First-principles data

TASK predicts that LiHf2ZrRu2Ir3Al2Si [P3m1] has a theoretical energy gap of 0.9 eV.
r2SCAN-L predicts that tetragonal CaRhCoP2 (calcium rhodium cobalt phosphide) [#119] (at p = 16 GPa) has a net magnetization of 0.1 μB/atom.
r2SCAN gives tetragonal SrFe2AsP [#107] a d(log moment)/d(log volume) of 0.73 and a bulk modulus of elasticity of 61.6 GPa.
r2SCAN predicts that tetragonal Zr3Pt2 intermetallic [#127] has a real part of the dielectric function at 633 nm of -7.0 and an imaginary permittivity ε″ at 633 nm of 23.
HSE06 gives tetragonal KMnCl3 (potassium manganese chloride) [#127] a theoretical energy gap of 5.5 eV.
r2SCAN + SOC gives tetragonal YCoBC [#129] an orbital moment μL of Co for spins parallel to the a axis of 0.065 μ_B.
PBEsol predicts that tetragonal CrCo4Ga3 intermetallic [#123] has a polycrystalline shear wave velocity of 2.891 km s⁻¹ and an elastic Debye temperature θD of 429.5 K.
r2SCAN predicts that Nd4MgRu [F-43m] (remark: metallic, and in good metals electrons carry most of the heat) has a K/G of 2.38, a longitudinal sound velocity of 3.44 km s⁻¹, a transverse speed of sound of 1.78 km s⁻¹, a vm of 2.00 km s⁻¹, a θ_Debye of 193 K and a minimal lattice thermal conductivity (k_min) of 0.41 W/(m·K).
r2SCAN gives tetragonal MnPt6Zn intermetallic [#123] an average volume per atom of 15 Å³/atom.
r2SCAN predicts that rhombohedral Sr3Ta2O8 (strontium tantalum oxide) [#166] has a Ta 5d electron count per atom (filled states) of 2.6, a VBM-referenced center of mass of the occupied Ta 5d partial DOS of -2.55 eV, an O 2p electron count per atom (filled states) of 5.0 and a VBM-referenced center of mass of the occupied O 2p partial DOS of -1.47 eV.
r2SCAN predicts that hexagonal Lu3Ni8Al intermetallic [#194] has a formation energy of -0.5 eV per atom.
r2SCAN predicts that the (101) surface plane of tetragonal La2YMg2 intermetallic [#139] has a γ_surf of 0.9 J/m2.
r2SCAN predicts that SrZn2N2 [C2/m] has a formation energy of -0.4 eV per atom.
r2SCAN+rVV10 predicts that F-43m BeS(110) on F-43m LiZnN(110) has a W_sep of 2.38 J/m2, a minimum interfacial distance of 1.68 Å and a dipole potential step across the interface of 2.24 eV.
HSE06 gives hexagonal GaTi3N2 (gallium titanium nitride) [#194] a theoretical energy gap of 0.0 eV.
HSE06 predicts that orthorhombic YTaN2O [#46] has a theoretical direct band gap of 2.284 eV. As measured, YTaN2O (alloy, Pnma) has a band gap of 2.1 eV (diffuse reflectance).